Computed values

DFT-r2SCAN run on Zn2GeO4 (P4122) finished: VB1–VB2 splitting at the VBM = 0.00 eV, minimum CB to CB+1 separation ΔE_min around the CBM = 2.72 eV, minimum energy spacing between the highest and second-highest valence bands near the band edge = 0.00 eV, absolute CBM offset between spin channels = 0.00 eV, absolute VBM offset between spin channels = 0.00 eV
PBE+D3(BJ) run on Al2 N1 P1 (P-6m2, hexagonal) finished: hole conductivity effective mass (directional harmonic mean) = 1.199 m_0
r²SCAN, for the best-conducting or the mean polarisation run on KCa₇ intermetallic (Fm-3m, cubic) finished: lowest plasmon energy (best-conducting or mean polarization) = 3.93 eV
PET-OMAD-S+D3(BJ) (machine-learned potential) run on AgI (F-43m) finished: mean atomic volume = 32.3 Å^3/atom; vs experimental value: volume = 34.31 Å³/atom (diffraction)
DFT-r2SCAN run on rock-salt ScAs, -2% biaxial strain in the (001) plane finished: mean atomic volume = 19.8 Å^3/atom; vs experimental value: unstrained ScAs (Fm-3m): volume = 20.39 Å³/atom (diffraction)
HSE06 with spin-orbit coupling run on potassium sodium arsenide KNa₂As (Pmmn, orthorhombic) finished: signed inversion gap at the HSE06 level (positive if normal, negative if inverted) = 0.65 eV, SOC-included electronic gap at the HSE06 level = 0.65 eV, HSE06 topological band gap = 0.00 eV
DFT (LDA) run on C2 Hf1 Si1 (P3m1, trigonal), +2% uniaxial strain along [1-100] finished: effective mass of electrons = 0.32 m_0
DFT-r2SCAN run on SnP2S7 (C2) finished: magnetization M = 0.00 Bohr magnetons per atom
SevenNet-l3i5+D3(BJ) (machine-learned potential) run on In6 S1 Se5 (Cm, monoclinic), ultrathin sheet, 2 layers finished: cleavage energy = 0.28 J/m²
r²SCAN+rVV10 run on O5 Se1 Ti1 (C2/c, monoclinic) finished: calculated E_gap = 3.14 eV
r²SCAN+rVV10 run on thallium gold gallium selenide Tl₂AuGaSe₄ (I4/mcm, tetragonal) finished: mass per unit volume = 7.82 g cm⁻³, energy relative to competing phases = 0 meV/atom, atomisation energy per atom = 3.26 eV per atom
DFT-r2SCAN run on manganese rhenium oxide Mn₃ReO₆ (Pc, monoclinic) finished: calculated E_gap = 0.22 eV
DFT-PBE run on barium strontium vanadium oxide Ba₂SrV₂O₈ (P-3, trigonal) finished: calculated E_gap = 3.68 eV
DFT-PBEsol run on BaSr3Cl8 (Pm-3m) finished: refractive index difference n_e − n_o = 0.000
PBE+U run on cuprite Cu₂O, at 4 GPa finished: mean atomic volume = 13.4 Å^3/atom; vs experimental value: Cu2O (Pn-3m) at ambient pressure: volume = 12.97 Å³/atom (diffraction)
r²SCAN+rVV10 run on LuSI (Pmmn), (001) surface finished: surface ionization potential (IP) = 6.67 eV
r²SCAN+rVV10 run on rock-salt GeS (Fm-3m, cubic) finished: mean atomic volume = 19.4 Å^3/atom; vs experimental value: GeS (Pnma): volume = 20.48 Å³/atom (diffraction)
DFT-PBEsol run on mercury beryllium sulfide HgBeS₂ (R3m, rhombohedral) (remark: doubtful) finished: ε_∞ (isotropic average) = 7.810, static refractive index n(0) averaged over directions = 2.795
DFT-r2SCAN run on SrLaAl4 (Pmma) finished: mass per unit volume = 3.77 g cm⁻³, atomisation energy per atom = 3.73 eV per atom, total density of states (TDOS) at E_F = 0.436 per eV per atom
DFT-r2SCAN run on Nb3WS8 (R3m) finished: current spin polarisation (positive for majority spin) = 0.0 %, min. plasma freq. over all directions = 0.66 eV, highest Drude plasma frequency along any direction = 3.15 eV, electron mean free path–resistivity product λρ_0 = 20.7 10⁻¹⁶ Ω m², ρ × λ (best axis) = 14.1 10⁻¹⁶ Ω m², (ρλ)_max (worst axis) = 371.9 10⁻¹⁶ Ω m²
the free ion's multiplets run on Br1 Eu1 O4 Sb2 (P4/mmm, tetragonal) finished: effective paramagnetic moment μ_eff of the isolated f-electron ion at 300 K = 3.1 μB
DFT-PBE run on BaF2 (Fm-3m), on the lattice of PbF2 finished: hole conductivity effective mass (directional harmonic mean) = 3.211 m_0
DFT-r2SCAN run on ThPtBe intermetallic (P4/nmm, tetragonal) finished: mass per unit volume = 12.78 g cm⁻³, atomisation energy per atom = 5.92 eV per atom, total density of states (TDOS) at E_F = 0.776 per eV per atom
TASK run on sodium indium sulfide NaInS₂ (R-3m, rhombohedral) finished: effective mass of electrons = 0.49 m_0